Computed values

[r²SCAN] Pd2Rh7La3 (R-3m): absorption cross section per unit volume of a small sphere in water from 400 to 700 nm = 13 μm²/μm³, absorption cross section per unit volume of a small sphere in water from 700 to 1350 nm = 3.7 μm²/μm³
[r²SCAN] Sc4N2S3 (C2/m): electron Fröhlich parameter αe = 1.72, Eb (electron polaron) = 104 meV, electron polaron mass = 1.8 m_e, hole–LO-phonon Fröhlich coupling αh = 1.27, binding energy of the hole polaron = 76 meV, hole-polaron mass m_pol = 0.92 m_e
[PET-OMAD-S (machine-learned potential)] Pb4MgS4Se (R3m): C44 = 43.51 GPa, VRH Poisson's ratio = 0.286, polycrystalline longitudinal sound velocity = 3.590 km s⁻¹, transverse sound velocity vt of the polycrystalline aggregate = 1.965 km s⁻¹, Debye temperature from elastic constants = 224.4 K
[r²SCAN] AlBaGeH (P3m1), T = 300 K: κL along a = 9.4 W/m·K, b-direction phonon thermal conductivity kph = 9.4 W/m·K, LTC along the c-axis = 6.5 W/m·K
[r2SCAN+rVV10 with HSE06 band edges] tantalum diboride (10-11) [P6/mmm]/barium selenide (100) [Fm-3m] Schottky contact (remark: this method failed a lab check: a barrier's change between two metals on one substrate): Ec − EF at the interface = 0.615 eV, EF − Ev at the interface = 2.05 eV
[G₀W₀@r2SCAN (with r2SCAN's spin-orbit coupling added)] GaZnLiSe3 (Cm): calculated spin-orbit-corrected G0W0 minimum direct gap = 2.93 eV, lowest direct bandgap relative to the fundamental bandgap (one-shot GW with spin-orbit interaction) = 0.00 eV
[r²SCAN] LiIrS2O8 (C2/m): calculated minimum vertical gap between the valence and conduction bands = 2.18 eV, calculated E_gap with SO coupling = 2.13 eV
[r2SCAN with HSE06 band edges] VScO4 (Cmcm), vanadium on the Sc site (remark: further charges may be stable): ZPL energy for hole capture by the 0 charge state = 2.66 eV, lattice reorganization energy λ (h⁺ capture, initial q = 0) = 0.72 eV, average phonon energy for hole capture in charge state 0 = 93 meV, lower bound on the electron–phonon coupling strength (Huang–Rhys S) for hole capture at defect charge 0 = 7.7, classical nonradiative hole-trapping barrier (defect charge 0 before capture) = 1.32 eV, luminescence band maximum for radiative capture of a hole by the defect with charge 0 = 1.95 eV
[r2SCAN+U] monoclinic MnBiO3 (C2/c): elastic shear modulus = 59 GPa, Young's modulus E = 148 GPa
[r²SCAN] SiO2 (I4/mcm): dNN(Si–O) = 1.60 Å
[r2SCAN+rVV10 with HSE06 band edges] Cd2Mg2TeSe3 (C2), substitutional Ni impurity at the Mg site: zero-phonon line for electron capture in charge state +1 = 1.95 eV, Franck–Condon shift for electron capture at charge +1 = 0.24 eV, average vibrational quantum for electron capture by a centre of charge +1 = 23 meV, lower bound on the Huang–Rhys factor S for electron capture in charge state +1 = 10.6, classical barrier for electron capture by multiphonon emission at a center of charge +1 = 3.01 eV, emission peak energy for radiative electron capture in charge state +1 = 1.71 eV
[vdW-DF3-opt1] CoAuS2 (P2/c), (010)-oriented surface, 16.6 Å slab: calculated energy gap = 0.0 eV
[HSE06] orthorhombic SnCaO3: calculated energy gap = 4.2 eV [measured: band gap = 4.4 eV (powder, diffuse reflectance)]
[r²SCAN] Ga9Au2Sr3 (Immm): absorption cross section per unit volume of a small sphere in water from 400 to 700 nm = 13 μm²/μm³, absorption cross section per unit volume of a small sphere in water from 700 to 1350 nm = 4.1 μm²/μm³
[r2SCAN+D3(BJ)-ATM] Si2HCl5 (P21/c): calculated energy gap = 5.3 eV
[r2SCAN+SOC] Ag2CdSiSe4 (I-42m) (remark: The undoped crystal's own electrons and holes change the coefficient by 10 μV/K or more up to 10¹⁹ per cm³ at 900 K, and the second set's often at heavier doping and lower temperature too. Those values hang on the gap, and on giving electrons and holes the same relaxation time. r2SCAN usually makes a gap too narrow. HSE06 gives these bands a gap of 1.40 eV): undoped thermopower at 600 K with ∇T along a = -441 μV/K, undoped thermopower at 900 K with ∇T along a = -305 μV/K, thermopower S (undoped, c direction, 600 K) = -637 μV/K, thermopower S (undoped, c direction, 900 K) = -413 μV/K
[r²SCAN] Zr3Hf2N4 (P-3m1), (10-11)-oriented surface, 5.4 Å slab: density of states N(E) averaged over approximately EF ± 0.2 eV = 0.539 states/eV per atom
[HSE06] MnBa2B6O12 (R-3): calculated energy gap = 5.1 eV
[r2SCAN+U] CrAg7F12 (R-3): density of electronic states at εF = 0.29 per eV per atom
[r2SCAN and r2SCAN+rVV10] Au2BaGeSeS3 (P1) (remark: signs depend on the cell's orientation): electronic contribution to the electro-optic coefficient r31 = -2.02 pm/V, electronic contribution to the electro-optic coefficient r21 = 1.54 pm/V, electronic contribution to the electro-optic coefficient r53 = -1.71 pm/V, electronic contribution to the electro-optic coefficient r62 = 1.29 pm/V, electronic contribution to the electro-optic coefficient r12 = 0.45 pm/V, electronic contribution to the electro-optic coefficient r33 = 0.42 pm/V
[r²SCAN] SnZn2GeN4 (Pmn21): square root of the per-axis mean-square displacement (MSD) of Zn at 0 K = 0.040 Å, square root of the per-axis mean-square displacement (MSD) of Sn at 0 K = 0.031 Å, square root of the per-axis mean-square displacement (MSD) of Ge at 0 K = 0.033 Å, square root of the per-axis mean-square displacement (MSD) of N at 0 K = 0.050 Å
[r²SCAN] NaGdMgWO6 (P21), at 300 K: κL along a = 4.1 W/m·K, b-direction phonon thermal conductivity kph = 4.2 W/m·K, LTC along the c-axis = 3.6 W/m·K
[r2SCAN with HSE06 band edges] Pd2La2O5 (P42/m), substitutional Cl impurity at the O site, Wyck. 8k, x/a = 0.2, y/b = 0.59, z/c = 0.24: number of unpaired electrons in the +1 charge state = 0.00, number of unpaired electrons in the 0 charge state = 1, number of unpaired electrons in the -1 charge state = 2
[r²SCAN] N in Ta at 600 K: grain-boundary segregation free energy ΔG_seg = -0.738 eV, E_seg at the most stable site = -0.707 eV, change in crystal volume due to one solute atom = 6.428 Å³